First-principles data

Crystal, Symmetry, System, Theory, Result, expt.
P, Amm2, biaxially strained by +1% in the (001) plane, PBEsol on HSE06 bands+SOC, "orientation-averaged electron mobility at 300 K 155.1 cm2/V·s; average electron mobility in the strained plane at 300 K 159.5 cm2/V·s; electron drift mobility at 300 K, perpendicular to the strain plane 146.2 cm2/V·s; orientation-averaged mobility of holes at 300 K 60.81 cm2/V·s; 300 K average hole mobility in the plane of the applied strain 62.55 cm2/V·s; hole drift mobility perpendicular to the plane of strain (T = 300 K) 57.34 cm2/V·s", "unstrained P (Cmce): electron mobility = 220 cm²/(V s) (polycrystal, 295 K, Hall mobility, Hall effect); unstrained P (black, Cmce): hole mobility = 400 cm²/(V s) (polycrystal, 300 K, Hall mobility)"
strontium magnesium antimonide (SrMg2Sb2), P-3m1, -, PBEsol on HSE06 bands+SOC, orientation-averaged electron mobility at 300 K 118.0 cm2/V·s; in-plane (basal) electron mobility at 300 K 154.3 cm2/V·s; electron mobility along the c axis at 300 K 45.25 cm2/V·s; orientation-averaged mobility of holes at 300 K 138.1 cm2/V·s; basal-plane hole mobility at 300 K 143.5 cm2/V·s; 300 K hole mobility along the crystallographic c axis 127.3 cm2/V·s, -